DFT results

Task: estimate the HSE12 result for a (1 0 0)-oriented surface of CuIn₂AsS₂ [I4̄m2] (4.1 Å slab).
Answer: calculated energy band gap 2.10 eV

Task: estimate the hybrid DFT (HSE06) result for the (10-10) surface of Ru3CuAl2 [P-3m1] (7.3 Å film).
Answer: calculated energy band gap 0.00 eV

Task: estimate the GW (G0W0 from r²SCAN) result for C₁₄H₂₄Si₂ [C2/m].
Answer: calculated energy band gap 7.47 eV

Task: estimate the DFT (r2SCAN) result for Mn₃FeSe₆ [R3].
Answer: calculated energy band gap 0.00 eV

Task: estimate the rev-vdW-DF2 result for Hf₂SnS₂Se₄ [P3m1].
Answer: calculated energy band gap 0.41 eV

Q: What does DFT-PBEsol give for a (1 0 1)-oriented surface of VCo₄Al₅ [P4/mmm] (8.3 Å slab)?
A: The calculated energy band gap is 0.00 eV.

Task: estimate the hybrid DFT (HSE06) result for K3NbO(PO4)2 [P21/c].
Answer: calculated energy band gap 4.69 eV

Task: estimate the hybrid DFT (HSE06) result for CrSeS [P6₃mc].
Answer: calculated energy band gap 0.60 eV

Q: What does hybrid DFT (HSE06) give for LaY₂ScS₄ [P2/m]?
A: The calculated energy band gap is 0.00 eV.

Task: estimate the vdW-DF-C09 result for HfTaC2 [P4/mmm].
Answer: calculated energy band gap 0.00 eV

Q: What does hybrid DFT (HSE06) give for Sr₃Mg₂Bi₄ [C2/m]?
A: The calculated energy band gap is 0.00 eV.

Task: estimate the hybrid DFT (HSE06) result for BaZnOS [Cmcm].
Answer: calculated energy band gap 3.41 eV
In the lab, it shows an optical gap of 3.9 eV (give or take 0.3, at an unstated temperature, by diffuse-reflectance spectroscopy).

Task: estimate the hybrid DFT (HSE06) result for Ti₄GeSi₇ [P4mm].
Answer: calculated energy band gap 0.00 eV

Task: estimate the DFT (r2SCAN) result for W₄Os₈Ga₃Sn [I4/mmm].
Answer: calculated energy band gap 0.00 eV

Task: estimate the hybrid DFT (HSE06) result for Hf₂ZrN₄ [Cmcm].
Answer: calculated energy band gap 0.75 eV

Task: estimate the DFT (r2SCAN) result for a (112̄0)-oriented surface of HfZrN₂ [P6̄m2] (9.4 Å slab).
Answer: calculated energy band gap 0.00 eV

Task: estimate the hybrid DFT (HSE06) result for Ba₃AlO₃NHF [Cmce].
Answer: calculated energy band gap 4.81 eV

Q: What does hybrid DFT (HSE06) give for RhSiTe [P2₁/c]?
A: The calculated energy band gap is 0.98 eV.

Task: estimate the hybrid DFT (HSE06) result for KBi(C₂O₄)₂·5H₂O [Fdd2].
Answer: calculated energy band gap 4.24 eV

Q: What does hybrid DFT (HSE06) give for Sb₂O₃ [Pnma]?
A: The calculated energy band gap is 4.13 eV.
In experiments on Sb2O3 (senarmontite, Fd-3m), the band gap is 4.2 eV.

Q: What does hybrid DFT (HSE06) give for NaTlPuCl6 [P-31c]?
A: The calculated energy band gap is 1.85 eV.

Q: What does G0W0 from r²SCAN give for Ba₃Bi₂TeO₉ [P3̄c1] (r²SCAN-relaxed geometry)?
A: The calculated energy band gap is 3.60 eV.

Q: What does GW (G0W0 from r²SCAN) give for Cd₃BeS₃Te [R3m]?
A: The calculated energy band gap is 2.26 eV.

Q: What does DFT (r2SCAN) give for YTa₃O₉ [P2₁/m]?
A: The calculated energy band gap is 3.06 eV.

Task: estimate the HISS result for Au₉CuAg₂ [Cmmm].
Answer: calculated energy band gap 0.00 eV

Task: estimate the DFT (r2SCAN) result for a (0 1 0)-oriented surface of Hf₂MoPtSi₂ [Pmc2₁] (15.4 Å slab).
Answer: calculated energy band gap 0.00 eV

Q: What does hybrid DFT (HSE06) give for C20H12Cl4N2O2 [P-1]?
A: The calculated energy band gap is 4.22 eV.

Task: estimate the hybrid DFT (HSE06) result for Ce₃Ag₄Ge₄ [Immm].
Answer: calculated energy band gap 0.00 eV

Q: What does evGW@r²SCAN give for C₃H₁₂AlN [R3m]?
A: The calculated energy band gap is 9.96 eV.

Q: What does HISS give for LaCu₂Ga₃ [P6/mmm] (-0.8% biaxial strain parallel to (101̄0))?
A: The calculated energy band gap is 0.00 eV.

Task: estimate the DFT (r2SCAN) result for Li₅Pt₂H₉ [I4/mcm].
Answer: calculated energy band gap 0.15 eV

Q: What does hybrid DFT (HSE06) give for Zn₂Sn₃O₈ [P6₃mc]?
A: The calculated energy band gap is 3.29 eV.